{"formula": "tetragonal MnUNS", "sg": "P4/nmm, no. 129", "xc": "r²SCAN+rVV10", "mean atomic volume [Å³/atom]": 15.2}
{"formula": "cubic Ta₃HfC₄", "sg": "Pm-3m, no. 221", "xc": "DFT-r2SCAN", "Poisson's ratio from the Hill-averaged bulk and shear moduli": 0.199, "isotropic aggregate VP [km/s]": 6.730, "transverse acoustic velocity vT in polycrystalline form [km/s]": 4.124, "Debye temperature from elastic constants [K]": 602.4}
{"formula": "SrLaCu2Sb2", "sg": "P-3m1", "xc": "PBEsol with the coupling to phonons", "Sommerfeld constant γ [mJ/(mol K²)]": 7.70}
{"formula": "NiPt4Ga3", "sg": "Pbam", "xc": "DFT-PBE", "magnetization M [μB/atom]": 0.00}
{"formula": "orthorhombic SrV₂B₆", "sg": "Immm, no. 71", "xc": "DFT-r2SCAN", "magnetization M [μB/atom]": 0.00}
{"formula": "ZnO", "case": "-0.5% strain applied along the [11-20] axis", "xc": "PET-MAD-S 1.6 (machine-learned potential)", "lowest zone-center optical phonon frequency (negative if imaginary) [cm⁻¹]": 91.37}
{"formula": "trigonal NaGd₃N₂F₄", "sg": "P-3m1, no. 164", "xc": "DFT-PBE", "mean atomic volume [Å³/atom]": 14.6}
{"formula": "SrCd4", "sg": "I4/mmm", "xc": "DFT-PBEsol", "formation energy per atom [eV per atom]": -0.24}
{"formula": "LaTeCl", "sg": "P4/nmm", "xc": "r²SCAN+rVV10", "ρ_calc [g/cc]": 5.89, "energy above the convex hull of competing phases [meV/atom]": -24, "atomization energy per atom [eV per atom]": 5.05}
{"formula": "cubic Rb₄IF₃", "sg": "Pm-3m, no. 221", "xc": "DFT (LDA)", "mh* (harmonic average over directions) [mₑ]": 0.778, "Hill shear modulus [GPa]": 10.12, "Hill-averaged Young's modulus [GPa]": 26.19, "highest phonon frequency at q = 0 for the cell used in the calculation [cm⁻¹]": 201.6, "Poisson's ratio from the Hill-averaged bulk and shear moduli": 0.294, "isotropic aggregate VP [km/s]": 3.095}
{"formula": "tetragonal NaFeO₂", "sg": "P4₁2₁2, no. 92", "case": "double counting: following, kelvin: 600", "xc": "PBEsol+DMFT at 600 K, paramagnetic", "DMFT spectral gap in the paramagnetic state [eV]": 3.9, "largest long-lived local moment along one axis in paramagnetic DMFT [μ_B]": 4.7, "maximum instantaneous local moment along a single axis (DMFT) [μ_B]": 4.69}
{"formula": "AlP", "sg": "F-43m", "case": "on the lattice of AlAs", "xc": "DFT-PBEsol", "mean nearest-neighbor separation [Å]": 2.460, "avg. NN distance at the P site (4 neighbors) [Å]": 2.460}
{"formula": "orthorhombic Sr₂PbSe₃", "sg": "Immm, no. 71", "xc": "r²SCAN+rVV10", "mean atomic volume [Å³/atom]": 30.0}
{"formula": "rhombohedral NaLuTe₂", "sg": "R-3m, no. 166", "xc": "r²SCAN+rVV10", "formation energy per atom [eV per atom]": -1.50}
{"formula": "tetragonal K₂HBr", "sg": "P4/mmm, no. 123", "xc": "PET-OMAD-S (machine-learned potential)", "mean atomic volume [Å³/atom]": 31.1}
{"formula": "tetragonal CsAg₂Bi", "sg": "I4₁/amd, no. 141", "xc": "r²SCAN+rVV10", "ρ_calc [g/cc]": 5.87, "energy above the convex hull of competing phases [meV/atom]": 264, "atomization energy per atom [eV per atom]": 2.42}
{"formula": "ZrIrSn", "sg": "P-62c", "xc": "DFT-HSE06", "computed band gap [eV]": 0.00}
{"formula": "cubic RbAu", "sg": "Pm-3m, no. 221", "xc": "DFT-HSE06", "computed minimum direct energy gap [eV]": 1.62, "computed band gap with SOC [eV]": 0.13}
{"formula": "alpha-Ta₂C", "sg": "P-3m1, no. 164", "xc": "DFT-r2SCAN", "phonon-induced electrical resistivity parallel to the basal plane at 300 K [μΩ-cm]": 15.24, "phonon-induced electrical resistivity in the c direction at 300 K [μΩ-cm]": 12.04, "electron-phonon coupling parameter": 0.195, "mean free path le of conduction electrons at 300 K [nm]": 17.71, "experiment": "resistivity = 49 μΩ cm (293 K)"}
{"formula": "tetragonal perovskite PbTiO₃", "case": "+1.6% (001) biaxial strain", "xc": "SevenNet-0 (machine-learned potential)", "remark": "doubtful: it relaxed to a cell whose proportions differ from the given one's by over 8%", "mean atomic volume [Å³/atom]": 14.1, "experiment": "unstrained PbTiO3 (P4mm): volume = 12.63 Å³/atom (diffraction)"}
{"formula": "rhombohedral K₅AgP₂", "sg": "R-3m, no. 166", "xc": "r²SCAN+rVV10", "magnetization M [μB/atom]": 0.00}
{"formula": "RbAc2CuTeSe3", "sg": "Cmcm", "xc": "DFT-r2SCAN", "mean atomic volume [Å³/atom]": 33.9}
{"formula": "AlAs", "case": "(110) biaxial strain, ε∥ = -2.4%, ε⊥ = 0", "xc": "DFT-r2SCAN", "computed band gap [eV]": 1.55, "experiment": "unstrained AlAs (zincblende, F-43m): band gap = 2.15 eV (300 K, indirect)"}
{"formula": "monoclinic ZrSn₂F₈", "sg": "C2, no. 5", "xc": "DFT-HSE06", "computed band gap [eV]": 5.52}